Simulation summary

Q: What does DFT-r2SCAN give for BaRh₂P₂ (I4/mmm, No. 139) (remark: without LO-TO splitting)?
A: The highest zone-center phonon frequency is 376 cm⁻¹.

Q: What does LDA+U give for CuAl2AsSe2 (I-4m2) (remark: without LO-TO splitting)?
A: The highest zone-center phonon frequency is 405 cm⁻¹.

Task: estimate the r2SCAN+rVV10 result for Tl₂PaBr₆ (P2₁/c, No. 14) (remark: without LO-TO splitting).
Answer: highest zone-center phonon frequency 193 cm⁻¹

Task: estimate the DFT-r2SCAN result for MgHg₃Se₃Te (P3m1, No. 156) (remark: without LO-TO splitting).
Answer: highest zone-center phonon frequency 275 cm⁻¹

Q: What does PET-OMat-S (machine-learned potential) give for SrMg₃Ag₂ (P6/mmm, No. 191) (remark: without LO-TO splitting)?
A: The highest zone-center phonon frequency is 306 cm⁻¹.

Q: What does DFT-PBEsol give for Hf₂In₂N (R3̄m, No. 166) (remark: without LO-TO splitting)?
A: The highest zone-center phonon frequency is 539 cm⁻¹.

Task: estimate the DFT-HSE06 result for Al₂In₂N₂PAs (Pmm2, No. 25) (+1% biaxial strain in the (100) plane) (remark: without LO-TO splitting).
Answer: highest zone-center phonon frequency 548 cm⁻¹

Q: What does DFT-r2SCAN give for AuSbO4 (C2/c) (remark: without LO-TO splitting)?
A: The highest zone-center phonon frequency is 711 cm⁻¹.

Q: What does DFT-PBEsol give for MoPt3 (I4/mmm) (remark: without LO-TO splitting)?
A: The highest zone-center phonon frequency is 185 cm⁻¹.

Q: What does DFT-PBEsol give for SrGaB₂O₆ (R3̄, No. 148) (+1% biaxial strain in the (0001) plane) (remark: without LO-TO splitting)?
A: The highest zone-center phonon frequency is 1210 cm⁻¹.

Q: What does DFT-PBEsol give for Sr₂IrH₅ (I4mm, No. 107) (+3.6% uniaxial strain along [001]) (remark: without LO-TO splitting)?
A: The highest zone-center phonon frequency is 1951 cm⁻¹.

Q: What does HSE06+D3(BJ) give for beta-V₂O₅ (+1.2% biaxial strain in the (001) plane) (remark: without LO-TO splitting)?
A: The highest zone-center phonon frequency is 1157 cm⁻¹.
Measurements on unstrained V2O5 (P21/m) find a highest zone-centre phonon of 1017 cm⁻¹ (powder, Raman spectroscopy).

Task: estimate the DFT-r2SCAN result for NbWRu6Si4 (I4/mmm) (at 4 GPa) (remark: without LO-TO splitting).
Answer: highest zone-center phonon frequency 434 cm⁻¹

Task: estimate the DFT-r2SCAN result for RbSc(SO₄)₂ (P3̄m1, No. 164) (remark: has imaginary modes; without LO-TO splitting).
Answer: highest zone-center phonon frequency 1297 cm⁻¹

Task: estimate the DFT-PBEsol result for In₃AlP₃Sb (Cm, No. 8) (on the lattice of Ga3AlP3Sb) (remark: without LO-TO splitting).
Answer: highest zone-center phonon frequency 502 cm⁻¹

Task: estimate the SevenNet-l3i5 (machine-learned potential) result for TiTaIr2 (Pm) (remark: doubtful; without LO-TO splitting).
Answer: highest zone-center phonon frequency 174 cm⁻¹

Task: estimate the PET-OMAD-S (machine-learned potential) result for SrCa₃Cu (Pm3̄m, No. 221) (remark: without LO-TO splitting).
Answer: highest zone-center phonon frequency 209 cm⁻¹

Task: estimate the DFT-HSE06 result for CaGe (Cmcm, No. 63) (remark: without LO-TO splitting).
Answer: highest zone-center phonon frequency 227 cm⁻¹

Task: estimate the DFT-r2SCAN result for InAlO₃ (P6₃/mmc, No. 194) (at 3 GPa) (remark: without LO-TO splitting).
Answer: highest zone-center phonon frequency 800 cm⁻¹

Task: estimate the DFT-PBEsol result for Ba₂Hg₃Ga (Pmm2, No. 25) (on the lattice of Ba2Ag3Ga) (remark: without LO-TO splitting).
Answer: highest zone-center phonon frequency 182 cm⁻¹

Q: What does DFT-r2SCAN give for BiGaAl₂O₆ (C2/c, No. 15) (remark: has imaginary modes; without LO-TO splitting)?
A: The highest zone-center phonon frequency is 802 cm⁻¹.

Task: estimate the DFT-PBEsol result for InAl₂N₃ (I4̄m2, No. 119) (+3% uniaxial strain along [110]) (remark: without LO-TO splitting).
Answer: highest zone-center phonon frequency 698 cm⁻¹

Q: What does DFT-r2SCAN give for Ga₃B₄P₇ (I4̄m2, No. 119) (at 6 GPa) (remark: without LO-TO splitting)?
A: The highest zone-center phonon frequency is 748 cm⁻¹.

Q: What does DFT-r2SCAN give for A15 Nb3Pt (Pm-3n) (remark: without LO-TO splitting)?
A: The highest zone-center phonon frequency is 258 cm⁻¹.

Task: estimate the rVV10 result for Sn₂PbGeSe₂Te₂ (Pm, No. 6) (-0.8% biaxial strain in the (001) plane) (remark: without LO-TO splitting).
Answer: highest zone-center phonon frequency 173 cm⁻¹

Q: What does BLYP give for Sr₂CaSnO (P4/mmm, No. 123) (remark: without LO-TO splitting)?
A: The highest zone-center phonon frequency is 261 cm⁻¹.

Task: estimate the DFT-r2SCAN result for Sc₄GeTe₃ (Cmmm, No. 65) (remark: without LO-TO splitting).
Answer: highest zone-center phonon frequency 234 cm⁻¹

Q: What does r2SCAN+rVV10 give for Cs₂SeBr₄ (I4/mmm, No. 139) (remark: without LO-TO splitting)?
A: The highest zone-center phonon frequency is 166 cm⁻¹.

Task: estimate the DFT-PBEsol result for TiNbCo₆ (P4/mmm, No. 123) (remark: without LO-TO splitting).
Answer: highest zone-center phonon frequency 281 cm⁻¹

Task: estimate the DFT-HSE06 result for Mg₂Rh₃In (Cmmm, No. 65) (-0.75% uniaxial strain along [100]) (remark: without LO-TO splitting).
Answer: highest zone-center phonon frequency 308 cm⁻¹

Q: What does DFT-HSE06 give for K₂ZnSe₂ (Ibam, No. 72) (remark: without LO-TO splitting)?
A: The highest zone-center phonon frequency is 221 cm⁻¹.

Task: estimate the r2SCAN+rVV10 result for C6H8N2NiO4S (Cmcm) (remark: without LO-TO splitting).
Answer: highest zone-center phonon frequency 3496 cm⁻¹